First-principles data

According to DFT-r2SCAN, Fe2IrGe [F-43m] has an energy of formation of -0.1 eV/atom. According to DFT-r2SCAN, La$_{2}$NiPd [#38] has an energy of formation of -0.5 eV/atom. According to AM05, CaAuZn2Ge [I4mm] has an energy of formation of -0.4 eV/atom. At the vdW-DF2 level, neighborite (NaMgF$_{3}$) shows an energy of formation of -3.6 eV/atom. Measurements on NaMgF3 (Pnma) find a formation enthalpy of -1702 kJ/mol (powder, 298 K, precipitation calorimetry). According to DFT-PBEsol, Nd$_{2}$TiO$_{5}$ [#14] has an energy of formation of -3.3 eV/atom. According to DFT-r2SCAN, CeRu4As12 [Im-3] has an energy of formation of -0.5 eV/atom. According to DFT-PBEsol, Cu$_{3}$Rh [#194] has an energy of formation of 0.1 eV/atom. According to SOGGA, ZrCu$_{4}$Ga [#216] has an energy of formation of -0.2 eV/atom. At the SCAN level, Sm$_{2}$Ti$_{2}$O$_{5}$S$_{2}$ [#139] shows an energy of formation of -3.2 eV/atom. At the DFT-HSE06 level, InSnCu$_{2}$ [#164] (P-3m1-ordered, unlike-pair fraction 25%) (remark: doubtful: it includes the strain energy of another functional's geometry) shows an energy of formation of 0.0 eV/atom. At the DFT-r2SCAN level, MnCoRhAs [F-43m] shows an energy of formation of -0.3 eV/atom. At the DFT-r2SCAN level, Ni$_{12}$Ga$_{3}$As [#123] shows an energy of formation of -0.3 eV/atom. At the DFT-r2SCAN level, Ni7Co [R-3m] shows an energy of formation of 0.1 eV/atom. According to r2SCAN+rVV10, Li$_{4}$LuMgP$_{3}$ [#160] has an energy of formation of -1.0 eV/atom. At the DFT-r2SCAN level, ScMg3Ag4 [P4/mmm] shows an energy of formation of -0.2 eV/atom. According to r2SCANh, CuFe(BO3)2 [R-3] has an energy of formation of -1.9 eV/atom. At the DFT-r2SCAN level, SrAgNbO$_{4}$ [#7] shows an energy of formation of -2.5 eV/atom. According to DFT-PBEsol, W$_{5}$Co$_{2}$Ni$_{5}$ [#12] has an energy of formation of 0.0 eV/atom. At the DFT-PBEsol level, Ba$_{2}$Sr$_{4}$Bi$_{3}$O$_{2}$ [#139] shows an energy of formation of -1.6 eV/atom. At the r2SCAN+U level, VO2 [C2/c] shows an energy of formation of -2.4 eV/atom. Measurements on V2O4 (alpha, P21/c) find a formation enthalpy of -1427.2 kJ/mol (298 K). At the DFT-HSE06 level, LiSc(OCN)$_{2}$(OH)$_{2}$ [#8] shows an energy of formation of -1.4 eV/atom. According to DFT-r2SCAN, Ti3Ni12Sn [P4/mmm] has an energy of formation of -0.4 eV/atom. According to DFT-r2SCAN, Mn$_{5}$Os [#65] (remark: doubtful: it relaxed to a cell whose proportions differ from the given one's by over 8%) has an energy of formation of 0.0 eV/atom. At the DFT-r2SCAN level, BaAu$_{5}$Sn$_{2}$ [#71] shows an energy of formation of -0.4 eV/atom. According to DFT-r2SCAN, monoclinic Y$_{2}$WO$_{6}$ has an energy of formation of -3.3 eV/atom. In the lab, it shows a formation enthalpy of -2929 kJ/mol. At the DFT-r2SCAN level, MgLaSn [I4/mmm] shows an energy of formation of -0.7 eV/atom. At the r2SCAN+rVV10 level, Fe$_{3}$Te$_{2}$Se [#35] shows an energy of formation of -0.2 eV/atom. According to DFT-r2SCAN, HfPd$_{5}$ [#12] has an energy of formation of -0.6 eV/atom. According to r2SCAN+D3(BJ), a two-dimensional crystal of V$_{2}$Sn$_{2}$S$_{3}$Se$_{5}$ [#8] (number of layers: 1) (remark: doubtful) has an energy of formation of -0.6 eV/atom. At the r2SCAN+rVV10 level, rock-salt InTe shows an energy of formation of -0.4 eV/atom. Experimentally, InTe (I4/mcm) has a formation enthalpy of -17.2 kcal/mol (298 K). According to DFT-r2SCAN, Cu$_{2}$GeSe$_{4}$ [#121] has an energy of formation of -0.2 eV/atom. At the r2SCAN+rVV10 level, Ir7Ag [Fm-3m] shows an energy of formation of 0.2 eV/atom.